Computed values

We ran DFT (r2SCAN) on orthorhombic ZnPd3Sr3(001) (space group Cmcm, No. 63) (outermost layer half a layer of Zn, subsurface Pd) and found that its tensile surface stress averaged over directions is 0.5 N/m. We ran hybrid DFT (HSE06) on the vacancy-H pair (v_Zn–H_i) in monoclinic IGZO (space group P2/m, No. 10) (compositionally ordered alloy) (remark: the host may rearrange around v_Zn–H_i(+1); the host may rearrange around v_Zn(0)) and found that its binding energy (positive if they attract) (v_Zn(0) + H_i(+1) → v_Zn–H_i(+1)) is 1.70 eV. When a Ga-on-P antisite (GaP) in 3C-gallium phosphide is calculated with hybrid DFT (HSE06), the emission width at 300 K (electron capture at charge 0) is 0.33 eV. When monoclinic NiCu3Br8 (space group C2/m, No. 12) is calculated with r²SCAN+U+rVV10, the hole density of states mass is 3.9 m_e, the effective density of valence states at 300 K is 1.9e+20 per cm³ and the distance to the next valence band of its spin is 0.07 eV. When monoclinic Nb3Cs4Si4O17 (space group C2/m, No. 12) is calculated with r²SCAN shifted to the HSE06 gap, the refractive index at 589 nm (nearly perpendicular to the ab plane) is 0.45, the refractive index at 589 nm (along b) is 1.83 and the refractive index at 589 nm (at 6° from a) is 1.88. When tetragonal AlNi14Sb (space group P4/mmm, No. 123) is calculated with DFT (r2SCAN), the mean Bader basin volume (Ni) is 11.3 Å³, the mean Bader basin volume (Al) is 5.6 Å³ and the mean Bader basin volume (Sb) is 15.3 Å³. When crystalline WZrC2 on amorphous ZrO2 is calculated with r²SCAN with HSE06 band edges (remark: a learned potential made the glass; doubtful), the hole barrier is 3.913 eV. Experiment gives AuLi3S2 (Ibam) a volume of 17.04 Å³/atom (153 K, diffraction). We ran DFT (r2SCAN) on orthorhombic AuLi3S2 (space group Ibam, No. 72) and found that its volume is 17.1 Å³/atom. We ran hybrid DFT (HSE06) on trigonal FeRuBaO6 (space group P312, No. 149) (remark: doubtful) and found that its theoretical smallest direct gap is 1.390 eV and its largest spin moment on one atom is 2.705 μB. When Ba2PtSe (space group P4/mmm) is calculated with PET-MAD-S 1.6 (machine-learned potential), the shear modulus (Hill average) is 22.00 GPa, the Young's modulus (Hill average) is 55.79 GPa, the elastic constant C11 is 70.05 GPa, the elastic constant C12 is 37.42 GPa, the elastic constant C13 is 14.49 GPa and the elastic constant C33 is 88.07 GPa. When orthorhombic AuBa2O3 (space group Cmcm, No. 63) is calculated with r²SCAN+rVV10, the energy of formation is -2.15 eV/atom. When triclinic NiV2P3O12 (space group P-1, No. 2) is calculated with r²SCAN+U, the bulk modulus is 150 GPa. In the lab, Cu2PbO2 (C2/c) shows a band gap of 1.7 eV (powder, optical measurement). We ran PBE0 on monoclinic Cu2PbO2 (space group C2/c, No. 15) (structure from r2SCAN relaxation) and found that its theoretical band gap is 2.27 eV. When La5Ir2Sn2 (space group Cmce) is calculated with DFT (r2SCAN), the energy of formation is -0.76 eV/atom. We ran DFT (PBEsol) on monoclinic Ag2GeTe3(010) (space group Cc, No. 9) (thickness t = 13.3 Å) and found that its surface energy is 0.31 J/m2. We ran DFT (r2SCAN) on trigonal RhLa2Ge6 (space group P-3m1, No. 164) and found that its interband ε2 (3 eV) is 19 and its interband ε2 (5 eV) is 9.3. When a neutral missing Ge atom (VGe) (4-fold site) in tetragonal ZnAu4Sr2Ge3 (space group P-4m2, No. 115) (supercell size: 30 atoms) is calculated with r²SCAN+SOC, the density of states within about 0.4 eV of the Fermi level is 0.409 states/eV per atom. When tetragonal Nb2Sr2O5 (space group I4/mmm, No. 139) is calculated with DFT (r2SCAN) (remark: the magnetic order is undecided), the largest atomic moment is 0.05 μB, the magnetisation is 0.01 T, the size of the spin polarisation at Fermi level is 19 % and the lead of parallel spins over the best other order is 1 meV per magnetic atom. We ran r²SCAN+rVV10 on monoclinic Ga2CaBr4 (space group C2/m, No. 12) and found that its energy above hull is 103 meV/atom, its cohesive energy is 3.27 eV/atom and its density is 4.02 g/cm³. When orthorhombic Ga6Fe6Sc (space group Immm, No. 71) is calculated with PBEsol+DMFT at 600 K with a fixed double counting, the magnetic ions' share of the states at the poorer edge of the gap by DMFT, taken as 0 if there is no gap or a wide band sets it is 0.00 %. When hexagonal PbNb2C (space group P6_3/mmc, No. 194) is calculated with vdW-DF2, the density of states within about 0.2 eV of the Fermi level is 0.469 states/eV per atom. We ran DFT (r2SCAN) on orthorhombic ZnAu2Mg2 (space group Immm, No. 71) and found that its states at the Fermi level is 0.33 per eV per atom. We ran r²SCAN+rVV10 on monoclinic Tl2Po5 (space group C2/m, No. 12) and found that its interband ε2 (3 eV) is 12 and its interband ε2 (5 eV) is 4.8. When monoclinic MnTeS (space group P2/m, No. 10) is calculated with hybrid DFT (HSE06), the theoretical band gap is 0.00 eV. When orthorhombic Rb4CsBr5(001) (space group Immm, No. 71) (thickness t = 12.2 Å) is calculated with SCAN+rVV10 (remark: doubtful: it includes the strain energy of another functional's geometry), the surface energy is 0.27 J/m2. When trigonal VMgSrF6 (space group P-31c, No. 163) (for T = 600 K) is calculated with r²SCAN+U, the frequency below which heat is carried in 100 nm grains (50%) is 58 cm-1 and the frequency below which heat is carried in 100 nm grains (90%) is 166 cm-1. In experiments on Sc2S3 (Fddd), the band gap is 2.8 eV. When monoclinic scandium(III) sulfide (space group C2/m, No. 12) is calculated with hybrid DFT (HSE06), the theoretical band gap is 1.93 eV. We ran DFT (r2SCAN) on orthorhombic ScYCaO4 (space group Pnma, No. 62) and found that its shear modulus is 75 GPa and its Young's modulus is 188 GPa. We ran r²SCAN+rVV10 on S2I2O11 (space group Pna21) and found that its electron mass (along c) is 1.8 m_e, its electron mass (along b) is 1.9 m_e and its electron mass (along a) is 25 m_e. When orthorhombic Zn3MgS2Se2 (space group Cmm2, No. 35) is calculated with PBEsol+D3 (remark: doubtful: it includes the strain energy of another functional's geometry), the energy of formation is -0.89 eV/atom. We ran DFT (r2SCAN) on monoclinic Al8Pd2Co (space group C2/m, No. 12) and found that its colour CIELAB (L*) is 77, its colour CIELAB (a*) is 3, its colour CIELAB (b*) is -2 and its colour CIELAB (C*) is 4. When triclinic C16H17NO3S2 (space group P-1, No. 2) is calculated with r²SCAN+rVV10 shifted to the HSE06 gap, the refractive index at 589 nm (at 55° from b) is 1.72, the refractive index at 589 nm (at 26° from c) is 1.87 and the refractive index at 589 nm (at 25° from a) is 2.16.